Q: What unit cell volume has been measured for C10H22Cl2CuN2O8S2 (P-1, 47 atoms per cell, 100 K, diffraction)?
A: 443 Å³.

Q: What unit cell volume has been measured for Nb2GaC (P63/mmc, Z = 2, powder)?
A: 115 Å³.